Al2Te3 (R-3) was studied in r²SCAN, where its bulk modulus equals 43 GPa.
Within r2SCAN+rVV10, BF6P (Pna21) is found to have a net magnetic moment of 0.00 μB per atom.
Interstitial Zr in Sr6ZrO8 (Fm-3m) (in the growth that favours it most) was studied in r2SCAN with HSE06 band edges, where its formation energy with Fermi level at valence band top (charge +2) equals -5.31 eV, its formation energy with Fermi level at valence band top (charge +1) equals -0.75 eV, its formation energy with Fermi level at valence band top (charge 0) equals 3.59 eV and its formation energy with Fermi level at valence band top (charge -1) equals 8.64 eV.
Within r²SCAN, SnBi12O20 (I23) (remark: signs depend on the cell's orientation) is found to have an ions' part of the Pockels coefficient (r41) of 2.15 pm/V.
Within r²SCAN, Al3Pd2La2 (C2/m) is found to have an elastic constant (C11) of 110 GPa, an elastic constant (C12) of 68.3 GPa, an elastic constant (C13) of 55.1 GPa, an elastic constant (C22) of 145 GPa, an elastic constant (C23) of 62.9 GPa and an elastic constant (C33) of 132 GPa.
In6Al7 (R-3m) was studied in r²SCAN, where its colour CIELAB (L*) equals 97, its colour CIELAB (a*) equals 0.00, its colour CIELAB (b*) equals 0.00 and its colour CIELAB (C*) equals 0.00.
Sn2ZnTb (P4/nmm) was studied in r²SCAN (remark: metallic, and in good metals electrons carry most of the heat), where its bulk over shear modulus equals 1.86, its longitudinal sound speed equals 3.76 km/s, its transverse sound speed equals 2.10 km/s, its mean sound speed equals 2.34 km/s, its Debye temperature equals 244 K and its minimum lattice thermal conductivity equals 0.54 W/(m K).
Pd5LaSrGe2 (P4/mmm) was studied in r²SCAN (remark: metallic, and in good metals electrons carry most of the heat), where its bulk over shear modulus equals 4.10, its longitudinal sound speed equals 3.79 km/s, its transverse sound speed equals 1.63 km/s, its mean sound speed equals 1.84 km/s, its Debye temperature equals 204 K and its minimum lattice thermal conductivity equals 0.54 W/(m K).
Within r²SCAN, Pt4RhSc5 (P4/mmm) is found to have a calculated band gap with spin-orbit coupling of 0.00 eV.
Within r²SCAN, SnIn9Y2 (P4/mmm) is found to have a nearest neighbours (Y–In) of 3.24 Å, a nearest neighbours (In–In) of 3.27 Å and a nearest neighbours (In–Sn) of 3.28 Å.
Zn2MgO3 (Pm) was studied in DD-PBE0, where its calculated widest gap near the Fermi level equals 4.012 eV and its calculated gap between filled and empty levels equals 4.012 eV. In experiments on Zn2MgO3 (alloy, P63mc), the band gap is 3.99 eV (film, optical transmission).
Within r²SCAN, RbAs2F7 (P1) is found to have a volume of 18.1 Å³ per atom.
Within r2SCAN+rVV10, AgLa3GeSe7 (P63) is found to have an electron mass (in the ab plane) of 1.0 m_e and an electron mass (along c) of 0.47 m_e.
MnIn2SnBr6 (P21/c) was studied in r2SCAN+U+rVV10, where its mean Bader charge (Mn) equals 1.36 e, its mean Bader charge (In) equals 0.75 e, its mean Bader charge (Sn) equals 1.21 e and its mean Bader charge (Br) equals -0.68 e.
Within r²SCAN, Sn15MoGe16Si31As (P1) (remark: the magnetic order is undecided) is found to have a net magnetic moment of 0.05 μB per atom.
Within r²SCAN, Zr2Se3 (Cc) is found to have a bulk modulus of 69 GPa.